DFT results

Compound	Space group	System	Method	Remark	Result	expt.
tetragonal LiErO₂	-	-	r2SCAN	-	electric field gradient V_zz at Li 0.24 ×10²¹ V/m²; Li-site field-gradient asymmetry parameter 0.00; absolute value of eQV_zz/h at the lithium nucleus 0.229 MHz; highest Li NQR frequency 0.115 MHz	-
BaNiAl₄	Pmma	-	r2SCAN	-	bulk modulus B 56 GPa	-
AgBiF₄	P4/mmm	vanadium-on-bismuth substitution	r²SCAN with HSE06 band edges	further charges may be stable	zero-phonon line for hole capture in charge state 0 1.97 eV; classical hole capture barrier (q = 0) 0.12 eV	-
CaLa₄Cu₆S₁₀	P1̄	electrons	r²SCAN + SOC	-	600 K Seebeck coefficient when doped to 1e+18 carriers per cubic centimeter -722 uV/K; 600 K Seebeck coefficient when doped to 1e+19 carriers per cubic centimeter -524 uV/K; 600 K Seebeck coefficient when doped to 1e+20 carriers per cubic centimeter -328 uV/K; 600 K Seebeck coefficient when doped to 1e+21 carriers per cubic centimeter -144 uV/K	-
La2TiRuO6	P21/c	-	r2SCAN	-	calculated density 7.01 g/cm^3; cohesive energy of the solid 6.65 eV per atom	-
C₁₀H₈AgN₃O₂	P2/c	holes	HSE06 + SOC	-	900 K Seebeck coefficient when doped to 1e+18 carriers per cubic centimeter 762 uV/K; 900 K Seebeck coefficient when doped to 1e+19 carriers per cubic centimeter 563 uV/K; 900 K Seebeck coefficient when doped to 1e+20 carriers per cubic centimeter 365 uV/K; 900 K Seebeck coefficient when doped to 1e+21 carriers per cubic centimeter 162 uV/K	-
Ba3VO6	Cmc21	-	r2SCAN	-	V–O nearest-neighbor distance 1.71 angstrom; Ba–O nearest-neighbor distance 2.52 angstrom	-
ZnAl₂Se₄	I4̄2m	-	PBEsol+D3(BJ)	-	computed minimum vertical band gap 1.982 eV	ZnAl2Se4 (I-4): band gap = 3.52 eV (13 K, optical energy gap)
RhTeCl	C2/m	at T = 600 K	r²SCAN+rVV10	-	lattice thermal conductivity along the a axis 1.5 W m-1 K-1; κ_L along b 7.6 W m-1 K-1; κ_L,c 4.7 W m-1 K-1	-
TaSiSe	P4/nmm	-	r²SCAN+rVV10	-	electronic density of states N(E_F) with SO coupling 0.36 per eV per atom	-
GeTe₂	P3̄m1	fixed SiTe₂ cell	LDA	-	electronic DOS in a window of about ±0.2 eV centered on the Fermi energy 0.670 states/eV per atom; average band velocity magnitude at E_F 6.392 10⁵ m/s	-
WCl₄	P1̄	-	r²SCAN+U+rVV10	-	average on-site force constant of W 293 N/m; average on-site force constant of Cl 107 N/m	-
Sc2Mn3Si	P63/mmc	-	r2SCAN	-	bulk modulus B 78 GPa	-
Ca5Si2N6	C2/m	holes	HSE06 + SOC	-	(S²σ/τ)_max at T = 300 K 11 ×10¹⁰ W/(m K² s); (S²σ/τ)_max at T = 600 K 19 ×10¹⁰ W/(m K² s); (S²σ/τ)_max at T = 900 K 21 ×10¹⁰ W/(m K² s)	-
(101̄0) Zr₃Pt₂AuAl₃ surface	P6̄2m	t_film = 11.8 Å	SOGGA	-	electronic DOS in a window of about ±0.2 eV centered on the Fermi energy 0.607 states/eV per atom	-
Tl₂CaPbO₆	R3	-	r2SCAN	-	volume 14.4 Å3/atom	-